{"compound": "rubidium hexafluoridobromate(V) (RbBrF6)", "space_group": "R-3m", "method": "r2SCAN", "remark": "has imaginary modes; without LO-TO splitting", "highest phonon wavenumber at q = 0 (without LO–TO splitting) [1/cm]": 563, "experiment": "RbBrF6 (R-3): highest zone-centre phonon 564 cm⁻¹ (powder, Raman spectroscopy at room temperature)"}